Computed values

r2SCAN run on GaCo₃Ge₃ (space group No. 22) finished: net magnetic moment = 0.00 μB/atom
r²SCAN+rVV10 run on Ge₂SiH₂SeCl₂ (space group No. 14) finished: calculated band gap = 1.42 eV
r2SCAN run on NaTeO2Cl (space group P21/m) finished: formation energy = -1.45 eV/atom
r2SCAN run on RhFe (space group No. 166) finished: volume = 13.1 Å³/atom; vs experimental value: RhFe (Pm-3m): volume 13.41 Å³/atom (diffraction)
SevenNet-l3i5 (machine-learned potential) run on CdPt₃ (space group No. 123) finished: elastic constant C44 = 47.44 GPa, Poisson's ratio (Hill average) = 0.400, longitudinal speed of sound in a polycrystal = 3.801 km/s, transverse speed of sound in a polycrystal = 1.550 km/s, elastic Debye temperature = 204.4 K
r²SCAN+rVV10 run on In (001)/single-layer TiS₃ finished: unrelaxed work of separation = 0.466 J/m², spacing = 3.11 Å, work function of the contact = 4.03 eV, change of vacuum level on adding the sheet = 0.920 eV
HSE06 run on beta-Ga2O3 (space group C2/m), Be on Ga's site next to C on O's site (remark: Be_Ga–C_O(+5) has rearranged away from the named sites; Be_Ga–C_O(+5) may not be converged) finished: metastable transition level above valence band (+5/+4) = 2.94 eV, metastable transition level below conduction band (+5/+4) = 1.24 eV
PET-OMat-S (machine-learned potential) run on PbO₂ (space group No. 12), +3% [010] uniaxial strain finished: volume = 15.7 Å³/atom; vs experimental value: unstrained PbO2 (P42/mnm): volume 13.87 Å³/atom (diffraction)
r²SCAN+rVV10 run on NbTiS₄ (space group No. 12) (remark: metallic, and in good metals electrons carry most of the heat) finished: bulk over shear modulus = 1.37, longitudinal sound speed = 4.84 km/s, transverse sound speed = 2.95 km/s, mean sound speed = 3.25 km/s, Debye temperature = 361 K, minimum lattice thermal conductivity = 0.83 W/(m K)
r²SCAN with HSE06 band edges run on a-ZrO₂ covered by crystalline PtTa (remark: a learned potential made the glass; doubtful) finished: hole barrier = 3.695 eV
r²SCAN+rVV10 shifted to the HSE06 gap run on AgAlTeS (space group I212121) finished: calculated onset above band gap = 0.47 eV, onset of direct absorption at 10 per μm = 3.50 eV, direct absorption at 589 nm = 0.00 per μm, efficiency of an ideal solar cell 0.5 μm thick by direct absorption = 11.9 %
MACE-MPA-0 (machine-learned potential) run on Au2HgSiTe4 (space group I-42m) finished: formation energy = -0.10 eV/atom
r2SCAN run on Zr₈O₃N (space group No. 12) finished: field gradient Vzz (N) = -0.50 ×10²¹ V/m², field gradient's asymmetry (N) = 0.07, quadrupole coupling size (N) = 0.247 MHz, highest NQR line (N) = 0.190 MHz
r2SCAN run on TiS (space group No. 62) finished: resistivity times mean free path along worst axis = 38.9 ×10⁻¹⁶ Ω m²
PBEsol run on Y6PdBi2 (space group P-62m) finished: volume = 27.4 Å³/atom
r²SCAN+U shifted to the HSE06 gap run on V₃Mn₃Ag₂O₁₂ (space group No. 15) finished: refractive index at long wavelengths = 2.42, electronic permittivity = 5.88, refractive index at 589 nm = 2.52, birefringence at long wavelengths = 0.144, birefringence at 589 nm = 0.640, onset of direct absorption at 1 per μm = 1.25 eV
r2SCAN run on ReK₃F₈ (space group No. 186) finished: largest spin moment within a sphere = 0.96 μB, mean spin splitting in the top 1 eV of filled states = 0.000 eV, mean spin splitting in the bottom 1 eV of empty states = 0.00 eV, best other order less best altermagnet = 0.1 meV per magnetic atom
r2SCAN run on Ga₂Rh₃Fe (space group No. 164) finished: bulk modulus = 216 GPa
r2SCAN run on La₂SiP₄ (space group No. 11) finished: unscreened plasma energy of free electrons = 3.42 eV, least unscreened plasma energy over polarisations = 0.26 eV, lowest plasmon = 15.29 eV, sunlight absorbed by an opaque piece = 59 %, daylight through a 10 nm film = 48 %, width of hyperbolic range = 1.21 eV
r2SCAN run on PtSr (space group No. 194) finished: calculated band gap with spin-orbit coupling = 0.00 eV
r2SCAN run on AuPtNb (space group No. 63) finished: states at the Fermi level per eV per atom of its element (Nb 4d) = 0.98, states at the Fermi level per eV per atom of its element (Pt 5d) = 0.31, states at the Fermi level per eV per atom of its element (Au 5d) = 0.17
r²SCAN+rVV10 run on EuSrCl₄ (space group No. 123) finished: mean electron effective mass = 0.72 m_e
r2SCAN run on PbCaBa (space group No. 62), absolute temperature 300 K finished: frequency below which heat is carried (50%) = 36 cm-1, frequency below which heat is carried (90%) = 56 cm-1
r²SCAN+rVV10 run on (011̄2)-oriented W₂Ba₃O₉ surface (space group No. 167) finished: surface semilocal electron affinity = 2.49 eV, surface semilocal ionisation energy = 6.40 eV
HSE06 run on Ag₂LaO₄ (space group No. 15) finished: calculated least direct gap = 1.71 eV
r2SCAN run on AgAu₄Ni (space group No. 123), +3% [100]/[001] shear strain finished: density of states within about 0.2 eV of the Fermi level = 0.446 states/eV per atom, energy relative to the unstrained cell = 2.038 meV/atom, shear stress = 1.398 GPa
r²SCAN+rVV10 run on C₁₀H₈AgClN₂ (space group No. 15) finished: formation energy = -0.04 eV/atom
a dielectric-dependent hybrid+SOC run on β-Al₀.₂₅In₀.₅Ga₁.₂₅O₃/β-In₀.₅Ga₁.₅O₃ heterojunction grown on β-Al₀.₂₅In₀.₅Ga₁.₂₅O₃(001) finished: electron barrier from the first layer into the second = -0.140 eV, calculated first layer's gap = 4.526 eV, calculated second layer's gap = 4.459 eV
r²SCAN+rVV10 run on CuY₄TeSe₂ (space group No. 10) finished: states at the Fermi level = 0.57 per eV per atom
HSE06+SOC run on In₀.₅Ga₀.₅As₀.₈₇₅P₀.₁₂₅/InAs₀.₁₈₇₅P₀.₈₁₂₅ heterojunction grown on InP(001) finished: electron barrier from the first layer into the second = 0.138 eV, hole barrier from the first layer into the second = 0.281 eV, calculated first layer's gap = 0.747 eV, calculated second layer's gap = 1.166 eV
r²SCAN+U run on SnVF4 (space group C2/c) finished: hole mass (at 10° from the normal to the ab plane) = 9.7 m_e, hole mass (at 10° from a) = 44 m_e
r2SCAN run on 4H-SiC (space group P63mc), S on C's site next to interstitial F finished: transition level above valence band (+3/+1) = -0.37 eV, transition level above valence band (+1/0) = 2.38 eV, transition level above valence band (0/-1) = 2.69 eV